{"compound": "Zr6PdBi2", "space_group": "P-62m", "system": "(0001) surface, ending in Zr3Bi2 over Zr3Pd", "method": "r2SCAN", "work function [eV]": 3.7}
{"compound": "monoclinic La6Ga11TaO28", "space_group": "C2, #5", "method": "r2SCAN shifted to the HSE06 gap", "long-wavelength refractive index": 1.91, "high-frequency relative permittivity": 3.64, "refractive index at a wavelength of 589 nm": 1.94, "Δn(λ → ∞)": 0.023, "birefringence Δn at 589 nm": 0.024, "V_d": 42, "lab value": "La3Ga5.5Ta0.5O14 (alloy, P321): size of the birefringence = 0.0295 (at 589.3 nm, optically positive, prism goniometry)"}
{"compound": "BaAlZn2Ga2", "space_group": "P-3m1", "system": "on the lattice of BaMgZn2Ga2", "method": "r2SCAN+SOC", "electronic DOS in a window of about ±0.2 eV centered on the Fermi energy [states/eV per atom]": 0.453}
{"compound": "Cu3VO4", "space_group": "I-42m", "method": "HSE06", "calculated smallest direct gap [eV]": 2.00, "lab value": "optical gap = 1.17 eV (roughly, at an unstated temperature, by diffuse reflectance, on a powder)"}
{"compound": "orthorhombic Na2In(110) surface", "space_group": "C222_1, #20", "system": "Na-terminated, with Na and Na beneath", "method": "r2SCAN", "outward relaxation of surface Na atoms relative to the slab center [Å]": -0.39}
{"compound": "BaSr3Ag4", "space_group": "Pm", "method": "r2SCAN", "cell volume per atom [Å3/atom]": 33}
{"compound": "tetragonal RbTmTe4", "space_group": "P4/nbm, #125", "method": "r2SCAN+rVV10 shifted to the HSE06 gap", "remark": "4f levels left out", "calculated energy difference ΔE (absorption onset minus band gap) [eV]": 1.27, "optical absorption edge at 10 μm⁻¹ (direct transitions only) [eV]": 1.95, "589 nm absorption coefficient due to k-conserving transitions [per μm]": 14, "limiting efficiency of a 0.5-micrometre-thick solar cell based on the direct absorption spectrum [%]": 5.1}
{"compound": "wurtzite GaAs(10-10) surface", "system": "GaAs-terminated, with GaAs beneath", "method": "r2SCAN", "mean of the two principal surface stresses (tension positive) [N/m]": 0.5}